DFT results

rigid-ion Morse (force field) run on CaTi2O4-type MgAl2O4 finished: incompressibility = 233 GPa [experiment: bulk modulus 204 GPa (powder, X-ray diffraction in a helium-loaded diamond anvil cell)]
DFT (LDA) run on Sr2CaRuO6 (I4/m) finished: net magnetization = 0.2 Bohr magnetons per atom
DFT-r2SCAN run on Ag5ZnGa8 (I-4) finished: N(E_F) = 0.35 per eV per atom
DFT-PBEsol run on Ni9ZnSb2 (P4/mmm) finished: N(E) within ~0.4 eV of E_F = 0.828 states/eV per atom, spin polarisation near the Fermi level = -6.32 %, maximum spin magnetic moment on a single atom = 0.162 μ_B
r2SCAN+rVV10 run on Cs2MgGeTe4 (Fddd) finished: net magnetization = 0.0 Bohr magnetons per atom
r2SCAN+SOC run on V6FeSn (Pm-3) finished: V orbital magnetic moment (spin quantization axis along c) = -0.008 μ_B, orbital magnetic moment of vanadium with spins along the b axis = -0.008 μ_B
DFT-r2SCAN run on Hf3Ge (P42/n) finished: electric field gradient (EFG) V_zz at germanium nuclei = 2.56 ×10²¹ V/m², electric field gradient asymmetry η at the germanium nucleus = 0.58, size of the Ge NMR quadrupolar coupling C_Q = 12.1 MHz, highest ν_NQR(Ge) = 1.97 MHz
DFT-r2SCAN run on Ti3Al (I4/mmm) finished: Ti 3d orbital occupancy per atom = 2.9, centroid of the occupied Ti 3d PDOS (E_F = 0) = -1.27 eV, Al 3p orbital occupancy per atom = 2.6, centroid of the occupied Al 3p PDOS (E_F = 0) = -2.46 eV